Task: estimate the DFT-PBEsol result for CsCl-type RuAl (12 GPa).
Answer: DOS within ~0.2 eV of E_F 0.721 states/eV per atom, Fermi-surface average of v_F 6.021 10⁵ m/s, modulus of rigidity (Hill average) 135.9 GPa, E_Hill 349.5 GPa, C11 411.8 GPa and C12 201.7 GPa
As measured, RuAl (Pm-3m) at ambient pressure has a shear modulus of 106 GPa (polycrystal, experimental column of Table 8) and a Young's modulus of 271 GPa (polycrystal, experimental column of Table 8).

Q: What does DFT (LDA) give for Co2ZrSi2 (space group I4/mmm)?
A: The DOS within ~0.2 eV of E_F is 0.510 states/eV per atom.

Task: estimate the DFT (LDA) result for LiIrAl2 (space group Fm-3m) (on the lattice of LiIrGa2).
Answer: DOS within ~0.2 eV of E_F 0.385 states/eV per atom and Fermi-surface average of v_F 7.848 10⁵ m/s

Task: estimate the DFT (r2SCAN) result for Ti3Ni2 (space group P-3m1) (on the lattice of Al3Ni2).
Answer: DOS within ~0.2 eV of E_F 0.776 states/eV per atom, spin polarisation near the Fermi level 37.90 % and max. atomic spin moment m_s 0.687 μ_B

Q: What does DFT-PBEsol give for GeSb2Te4 (space group R-3m) (remark: doubtful)?
A: The DOS within ~0.2 eV of E_F is 0.327 states/eV per atom.

Q: What does DFT-PBE give for WMoCSi (space group Pmm2)?
A: The DOS within ~0.2 eV of E_F is 0.474 states/eV per atom and the Fermi-surface average of v_F is 3.804 10⁵ m/s.

Task: estimate the revPBE result for fcc VH2.
Answer: DOS within ~0.2 eV of E_F 0.466 states/eV per atom and Fermi-surface average of v_F 3.424 10⁵ m/s

Q: What does DFT (r2SCAN) give for ZrTiW2N4 (space group I-4m2) (on the lattice of ZrTiNb2N4)?
A: The DOS within ~0.2 eV of E_F is 0.550 states/eV per atom.

Q: What does WC give for α-Ca (6 GPa) (remark: doubtful: the average over energy may be far from the value at the Fermi level itself, and can even change the other way)?
A: The DOS within ~0.2 eV of E_F is 0.922 states/eV per atom.

Q: What does DFT (r2SCAN) give for tetragonal Pt2Si (-1.5% (001) biaxial strain)?
A: The DOS within ~0.2 eV of E_F is 0.224 states/eV per atom, the Fermi-surface average of v_F is 11.75 10⁵ m/s, the direction-averaged Drude plasma frequency is 7.595 eV, the unscreened plasma energy in the basal plane is 6.398 eV, the ħω_p,c is 9.549 eV and the ρ_0λ averaged over transport directions is 10.87 10⁻¹⁶ Ω m².

Q: What does LAK give for Ti2Ag (space group I4/mmm)?
A: The DOS within ~0.2 eV of E_F is 0.561 states/eV per atom and the Fermi-surface average of v_F is 3.889 10⁵ m/s.

Task: estimate the DFT-PBEsol result for NiB (space group Pnma).
Answer: DOS within ~0.2 eV of E_F 0.404 states/eV per atom, modulus of rigidity (Hill average) 121.4 GPa, E_Hill 318.2 GPa, VRH Poisson's ratio 0.310, longitudinal sound velocity v_l (polycrystalline) 7.763 km/s and S-wave velocity of the polycrystalline material 4.069 km/s

Q: What does DFT (r2SCAN) give for TiWC2 (space group P-6m2)?
A: The DOS within ~0.2 eV of E_F is 0.444 states/eV per atom.

Task: estimate the DFT-PBE result for AlWCAs (space group P3m1).
Answer: DOS within ~0.2 eV of E_F 0.559 states/eV per atom and Fermi-surface average of v_F 6.351 10⁵ m/s

Q: What does DFT-PBEsol give for Ni2In-type Mg2Sn (space group P6_3/mmc)?
A: The DOS within ~0.2 eV of E_F is 0.343 states/eV per atom.

Task: estimate the DFT (LDA) result for hexagonal Ag2O (space group P-3m1) (lattice fixed to that of Ag2F).
Answer: DOS within ~0.2 eV of E_F 0.837 states/eV per atom and Fermi-surface average of v_F 2.561 10⁵ m/s

Q: What does DFT-PBE give for an isolated sheet of PdTaNbS6?
A: The DOS within ~0.2 eV of E_F is 0.156 states/eV per atom.

Task: estimate the WC result for MnP-type NiSi (space group Pnma).
Answer: DOS within ~0.2 eV of E_F 0.254 states/eV per atom

Task: estimate the DFT (LDA) result for LaNi2P2 (space group I4/mmm).
Answer: DOS within ~0.2 eV of E_F 0.366 states/eV per atom

Q: What does revPBE give for NbWC (space group Pmn2_1)?
A: The DOS within ~0.2 eV of E_F is 0.438 states/eV per atom.

Q: What does DFT-PBE give for NbIr3 (space group Pm-3m) (lattice fixed to that of HfIr3)?
A: The DOS within ~0.2 eV of E_F is 0.420 states/eV per atom and the Fermi-surface average of v_F is 5.744 10⁵ m/s.

Q: What does DFT (r2SCAN) give for LaAuGe (space group P6_3mc) (under uniaxial strain of +0.8% in the [0001] direction) (remark: doubtful)?
A: The DOS within ~0.2 eV of E_F is 0.220 states/eV per atom.

Task: estimate the DFT (LDA) result for Pd (space group Fm-3m).
Answer: DOS within ~0.2 eV of E_F 2.069 states/eV per atom, Fermi-surface average of v_F 3.047 10⁵ m/s, modulus of rigidity (Hill average) 60.46 GPa, E_Hill 166.6 GPa, C11 273.9 GPa and C12 204.1 GPa
In experiments on it, the shear modulus is 48 GPa (fcc, 293 K), the Young's modulus is 121 GPa (fcc, 293 K, dynamic), the C11 is 227 GPa (fcc, 300 K) and the C12 is 176 GPa (cubic, single crystal, 298 K, adiabatic).

Task: estimate the DFT-PBEsol result for Hf2CO (space group R-3m).
Answer: DOS within ~0.2 eV of E_F 0.264 states/eV per atom, Fermi-surface average of v_F 7.214 10⁵ m/s, modulus of rigidity (Hill average) 122.8 GPa, E_Hill 311.7 GPa, C11 404.1 GPa and C12 146.8 GPa

Task: estimate the DFT (r2SCAN) result for In4AlPSb4 (space group P4mm) (8 GPa) (remark: doubtful).
Answer: DOS within ~0.2 eV of E_F 0.454 states/eV per atom

Task: estimate the DFT-PBE result for Dy2O2Te (space group I4/mmm) (lattice fixed to that of Ce2O2Te).
Answer: DOS within ~0.2 eV of E_F 2.664 states/eV per atom, spin polarisation near the Fermi level -93.09 % and max. atomic spin moment m_s 4.718 μ_B

Q: What does DFT (LDA) give for BaZn (space group Pm-3m) (lattice fixed to that of BaHg)?
A: The DOS within ~0.2 eV of E_F is 0.759 states/eV per atom and the Fermi-surface average of v_F is 6.204 10⁵ m/s.

Task: estimate the DFT (LDA) result for LuPt3 (space group Pm-3m) (lattice fixed to that of ScPt3).
Answer: DOS within ~0.2 eV of E_F 0.613 states/eV per atom and Fermi-surface average of v_F 4.292 10⁵ m/s

Task: estimate the DFT (r2SCAN) result for HfNbSi (space group P3m1).
Answer: DOS within ~0.2 eV of E_F 0.581 states/eV per atom, Fermi-surface average of v_F 4.697 10⁵ m/s, modulus of rigidity (Hill average) 48.60 GPa, E_Hill 129.7 GPa, C11 196.1 GPa and C12 75.60 GPa

Q: What does DFT-PBEsol give for AgCu2Sn (space group P-6m2)?
A: The DOS within ~0.2 eV of E_F is 0.409 states/eV per atom, the Fermi-surface average of v_F is 9.491 10⁵ m/s, the C11 is 101.2 GPa, the C12 is 109.0 GPa, the C13 is 75.33 GPa and the C33 is 154.4 GPa.

Q: What does optB88-vdW give for Ti3ZrN4 (space group P-6m2)?
A: The DOS within ~0.2 eV of E_F is 0.359 states/eV per atom.

Q: What does DFT (r2SCAN) give for TiMoCu2 (space group P-6m2)?
A: The DOS within ~0.2 eV of E_F is 0.903 states/eV per atom, the direction-averaged Drude plasma frequency is 5.264 eV, the unscreened plasma energy in the basal plane is 5.534 eV, the ħω_p,c is 4.680 eV, the ρ_0λ averaged over transport directions is 7.952 10⁻¹⁶ Ω m² and the ρ_0λ within the basal plane is 7.116 10⁻¹⁶ Ω m².